At the r²SCAN with HSE06 band edges level, a substitutional Al impurity at the B site in cubic boron arsenide (#216) (under the most favorable growth conditions for the defect) shows a formation energy with Fermi level in mid gap of 2.09 eV.

At the r²SCAN+rVV10 and r²SCAN level, tetragonal AlInZnSe4 (#82) shows a largest longitudinal e of 0.23 C/m², a largest longitudinal d of 3.7 pC/N, a largest shear d of 8.3 pC/N, a size of hydrostatic d of 0.0 pC/N, a largest longitudinal g of 44.8 mV m/N and a largest thickness coupling k2 of 0.8 %.

At the r²SCAN with spin–orbit coupling level, mobile holes (h⁺) in monoclinic monopotassium phosphoramidate (#14) (remark: The holes are so heavy that they may hop rather than move in bands, which the calculation assumes) shows a Seebeck coefficient at 600 K (doping 1e+18 per cm³) of 837 μV/K, a Seebeck coefficient at 600 K (doping 1e+19 per cm³) of 638 μV/K, a Seebeck coefficient at 600 K (doping 1e+20 per cm³) of 440 μV/K and a Seebeck coefficient at 600 K (doping 1e+21 per cm³) of 238 μV/K.

At the LDA level, monoclinic TaHfTeSSe2 (#12) (-1.6% (010) biaxial strain) shows a density of states within about 0.4 eV of the Fermi level of 0.410 states/eV per atom.

At the r²SCAN level, orthorhombic Ta5EuK2O15 (#55) shows a field gradient Vzz (K) of 1.57 ×10²¹ V/m², a field gradient's asymmetry (K) of 0.37, a quadrupole coupling size (K) of 2.30 MHz and a highest NQR line (K) of 1.17 MHz.

According to r²SCAN, the (311) facet of pyrite-type lead dioxide (outermost layer O, subsurface Pb2O2) has a work function of 6.64 eV.

At the CHGNet 0.3.0 (machine-learned potential) level, monoclinic W4BC (#13) (+0.75% (100) biaxial strain) shows an energy relative to the unstrained cell of 0.743 meV/atom and a mean in-plane stress, positive in tension of 1.206 GPa.

At the PBEsol level, wolframite-type InVO4 (P2/c) shows a lowest optical phonon at the zone centre (negative if imaginary) of 87.91 cm⁻¹, a mean lattice thermal conductivity at 300 K of 4.576 W/(m K) and a mean lattice thermal conductivity at 300 K with a single isotope of each element of 4.579 W/(m K).

At the r²SCAN with spin–orbit coupling level, Zr2MnZn6 (P-3m1) shows a magnetic anisotropy constant of -0.17 MJ/m³ and a magnetic anisotropy energy of -0.15 meV per magnetic atom.

At the r²SCAN level, TiCu2Al on SiGe(110) shows an interface energy of 1.02 J/m².

At the r²SCAN level, the (11-20) facet of hexagonal Ta3ZrLaO11 (#182) (remark: perhaps lowered by a distortion) shows a surface energy of 1.20 J/m2.

According to PBEsol, orthorhombic RhHfAs (#62) (remark: doubtful) has a density of states within about 0.4 eV of the Fermi level of 0.252 states/eV per atom.

According to HSE06, a substitutional Li impurity at the Zn site in orthorhombic ZnCdO2 (#33) has a transition level above valence band (+1/-1) of 0.28 eV and a transition level below conduction band (+1/-1) of 1.33 eV.

According to r²SCAN+rVV10, triclinic C14H28N4O18S2V2 (#2) has a shear modulus of 10.7 GPa, a Young's modulus of 27.9 GPa, a Poisson ratio of 0.31, a density of 1.99 g/cm³, a hydrostatic bulk modulus of 22.6 GPa and a universal anisotropy index of 1.3.

At the r²SCAN level, tetragonal WZn2MgN4 (#121) (remark: signs depend on the cell's orientation) shows an electrons' part of the Pockels coefficient (r63) of 1.99 pm/V and an electrons' part of the Pockels coefficient (r41) of 1.75 pm/V.

At the r²SCAN level, orthorhombic SnAu2BaSe4 (#23) shows a refractive indices for light polarised (along a) of 2.941, a refractive indices for light polarised (along b) of 2.720 and a refractive indices for light polarised (along c) of 2.507.

According to MACE-MPA-0 (machine-learned potential), a substitutional Fe impurity at the Ir site in cubic NiIrV6 (#200) (substitution level 1/4) has a substitution energy of 1.23 eV.

According to HSE06, Tm2PtN2 (I4/mmm) (remark: without scattering by electrons; metallic, and in good metals electrons carry most of the heat; the lattice part leaves out scattering by electrons, so may be too high) has a lattice thermal conductivity along a at 300 K by the Boltzmann equation in HSE06 of 14.40 W/(m K), a lattice thermal conductivity along b at 300 K by the Boltzmann equation in HSE06 of 14.40 W/(m K), a lattice thermal conductivity along c at 300 K by the Boltzmann equation in HSE06 of 12.69 W/(m K), a mean lattice thermal conductivity with one isotope of each element at 300 K by the Boltzmann equation in HSE06 of 13.91 W/(m K) and a lattice thermal conductivity in its best direction at 300 K by the Boltzmann equation in HSE06 of 14.40 W/(m K).

According to r²SCAN, monoclinic Al5Au2Mg3 (#8) has a density of 5.64 g/cm³, an energy above competing phases of 86 meV/atom, a cohesive energy of 3.23 eV/atom and a states at Fermi level of 0.33 per eV per atom.

According to r²SCAN with spin–orbit coupling, Hg2SnSiP4 (I-4) (remark: The undoped crystal's own electrons and holes change the coefficient by 10 μV/K or more up to 10¹⁸ per cm³ at 900 K, and the second set's often at heavier doping and lower temperature too. Those values hang on the gap, and on giving electrons and holes the same relaxation time. r2SCAN usually makes a gap too narrow. HSE06 gives these bands a gap of 1.17 eV) has a undoped conductivity over relaxation time (a, 600 K) of 0.0024 ×10¹⁸ per Ω m s, a undoped conductivity over relaxation time (a, 900 K) of 0.058 ×10¹⁸ per Ω m s, a undoped conductivity over relaxation time (c, 600 K) of 0.0024 ×10¹⁸ per Ω m s and a undoped conductivity over relaxation time (c, 900 K) of 0.056 ×10¹⁸ per Ω m s.

According to HSE06 with spin–orbit coupling, holes in CsNa3Li12Ge4O16 (I4/m) has a Seebeck coefficient at 300 K (doping 1e+18 per cm³) of 686 μV/K, a Seebeck coefficient at 300 K (doping 1e+19 per cm³) of 488 μV/K, a Seebeck coefficient at 300 K (doping 1e+20 per cm³) of 292 μV/K and a Seebeck coefficient at 300 K (doping 1e+21 per cm³) of 109 μV/K.

At the r²SCAN level, orthorhombic InCu3S4 (#31) shows a resistivity times mean free path along worst axis of 32.9 ×10⁻¹⁶ Ω m².

According to r²SCAN, YO (Fddd) has a plasma frequency of 1.24 eV, a rms Fermi velocity of 3.02 ×10⁵ m/s, a resistivity times mean free path of 104 ×10⁻¹⁶ Ω m², a lowest plasma frequency of 0.85 eV, a highest plasma frequency of 1.63 eV and a resistivity times mean free path along best axis of 68.3 ×10⁻¹⁶ Ω m².

According to r²SCAN+rVV10 and r²SCAN, C12H6N4O2Zn (Pc) has a hole Frohlich coupling of 1.86, a hole polaron binding of 74 meV and a mean longitudinal polar phonon of 39 meV.

According to r²SCAN+rVV10, monoclinic C3H9AlCl3P (#11) has a mean electron mass of 1.60 m_e.

According to HSE06, a substitutional Cr impurity at the Si site in amorphous Na22.22Si22.22O55.56 (at.%) (remark: this method missed its lab check; a learned potential made the glass; HSE06 spreads holes too much in silica; often inside a band) has a standard deviation over sites of the vertical level above valence band (charge 0 to -1) of 0.39 eV.

According to r²SCAN+rVV10, a random alloy of Sn0.741Hf0.259Se2 (P-3m1) has an energy of formation of -0.69 eV/atom.

According to r²SCAN, hexagonal CuLa6Sb2 (#189) has a Curie temperature of 339 K, a mean field temperature of 491 K, a Curie Weiss temperature of 491 K and a magnon bandwidth of 335 meV.

When C10H8Cl2F2N2Pt (P-1) at ambient pressure is measured, the volume is 11.95 Å³/atom (150 K, diffraction). At the r²SCAN+D3(BJ)-ATM+SOC level, triclinic C10H8Cl2F2N2Pt (#2) (1 GPa) shows a volume of 10.9 Å³/atom.

At the r²SCAN level, orthorhombic TiInMnS3 (#63) shows a mean Bader charge (Mn) of 1.04 e, a mean Bader charge (In) of 0.70 e, a mean Bader charge (Ti) of 1.72 e and a mean Bader charge (S) of -1.16 e.

According to PBEsol, rhombohedral PbFe6Si (#166) has a volume of 12.1 Å³/atom.

According to LDA, La3ScH4I8 (Imm2) has a hole mass (harmonic mean over directions) of 2.270 m_e.